Calculated properties

With HSE06 hybrid DFT, we obtain for ordered Rb₀.₅Li₀.₅Cl (space group P4/nmm, tetragonal) a cell parameter a of 4.784 Å, a c of 9.266 Å, a D_calc of 2.558 g/cm^3 and an average nearest-neighbor distance ⟨dNN⟩ of 2.625 Å.
Calculations on Ni₇Pt (space group P6̄m2, hexagonal) (+1.5% uniaxial strain along [11-20]) with DFT (PBEsol) yield a cell parameter a of 5.001 Å, a c of 4.078 Å, a D_calc of 11.27 g/cm^3, an average nearest-neighbor distance ⟨dNN⟩ of 2.473 Å, a shortest Pt–neighbor distance in the first coordination shell of 2.499 Å and a first-shell Pt bond distance (max.) of 2.539 Å.
With BLYP, we obtain for Rh₂SnTi (space group I4/mmm, tetragonal) a cell parameter a of 4.218 Å and a c of 7.472 Å.
With r2SCAN meta-GGA, we obtain for Cu₅MgS₅Se (space group P3m1, trigonal) (+1.5% biaxial strain in the (0001) plane) a cell parameter a of 3.793 Å, a c of 18.08 Å, a D_calc of 4.285 g/cm^3, an average nearest-neighbor distance ⟨dNN⟩ of 2.274 Å, a shortest Mg–neighbor distance in the first coordination shell of 2.383 Å and a first-shell Mg bond distance (max.) of 2.451 Å.
With r2SCAN meta-GGA, we obtain for Sn_Ga (site 1 of 2) in Al₄As₇Ga₃ (space group I4̄m2, tetragonal) (1 in 6) a cell parameter a of 4.054 Å, a c of 39.84 Å, a mean dopant–neighbour distance over the 4 closest atoms of 2.650 Å and a ΔV/V (per-atom volumes) of 2.429 %.
Calculations on In2AlGaSe4 (space group P1) with DFT (PBEsol) yield a cell parameter a of 6.423 Å, a lattice constant b of 6.507 Å, a c of 6.518 Å, a D_calc of 5.162 g/cm^3 and an average nearest-neighbor distance ⟨dNN⟩ of 2.542 Å.
Calculations on Sb_As (site 1 of 2) in AsGa₃NP (space group P3m1, trigonal) (1 in 8) with r2SCAN meta-GGA yield a cell parameter a of 3.713 Å, a c of 18.25 Å, a mean dopant–neighbour distance over the 4 closest atoms of 2.524 Å and a ΔV/V (per-atom volumes) of 1.321 %.
Calculations on S_O in LiNbO3-type zinc metagermanate (space group R3c, rhombohedral) (1 in 24) with HSE06 hybrid DFT yield a cell parameter a of 5.067 Å, a c of 13.24 Å, a mean dopant–neighbour distance over the 3 closest atoms of 2.192 Å and a ΔV/V (per-atom volumes) of 3.664 %.
With r2SCAN meta-GGA, we obtain for BaZrO3 (space group R-3) a cell parameter a of 5.767 Å, a c of 17.06 Å, a D_calc of 5.606 g/cm^3 and an average nearest-neighbor distance ⟨dNN⟩ of 2.179 Å. Experiment gives BaZrO3 (cubic, Pm-3m) a density of 6.26 g/cm³ (theoretical density).
Calculations on CaAl2Te4 (space group Cccm) with r2SCAN meta-GGA yield a cell parameter a of 6.756 Å, a lattice constant b of 11.55 Å and a c of 11.56 Å.
With DFT (PBEsol), we obtain for Cr2Ir (space group Fd-3m) a cell parameter a of 6.603 Å, a D_calc of 13.67 g/cm^3 and an average nearest-neighbor distance ⟨dNN⟩ of 2.469 Å.
With r2SCAN meta-GGA, we obtain for Ta (tantalum) (space group Im3̄m, cubic) (-1.5% biaxial strain in the (111) plane) a cell parameter a of 3.292 Å, a D_calc of 16.86 g/cm^3, an average nearest-neighbor distance ⟨dNN⟩ of 2.831 Å, a shortest Ta–neighbor distance in the first coordination shell of 2.831 Å, a first-shell Ta bond distance (max.) of 2.909 Å and an out-of-plane strain ε⊥ for the (111) orientation of 1.579 %. Measurements on unstrained Ta (Im-3m) find a density of 16.6 g/cm³ (at STP). Measurements on unstrained Ta (cubic, Im-3m) find a = 3.3 Å.
With r2SCAN meta-GGA, we obtain for ordered Hg₀.₅Zn₀.₅S (space group I4̄2d, tetragonal) a cell parameter a of 5.686 Å and a c of 11.13 Å.
Calculations on LuPd3 (space group Pm-3m) with r2SCAN meta-GGA yield a cell parameter a of 4.055 Å. Experimentally, it has a = 4.036 Å (diffraction).
Calculations on Cr₄InNiSe₈ (space group F4̄3m, cubic) with DFT (PBEsol) (remark: doubtful) yield a cell parameter a of 10.42 Å, a D_calc of 5.952 g/cm^3 and an average nearest-neighbor distance ⟨dNN⟩ of 2.450 Å.
Calculations on C₆H₉N₃S₂ (space group P2₁, monoclinic) with HSE06+D3 yield a cell parameter a of 6.046 Å, a lattice constant b of 7.695 Å, a c of 10.21 Å, a D_calc of 1.310 g/cm^3, an average nearest-neighbor distance ⟨dNN⟩ of 1.176 Å and a conventional-cell β of 88.83 deg.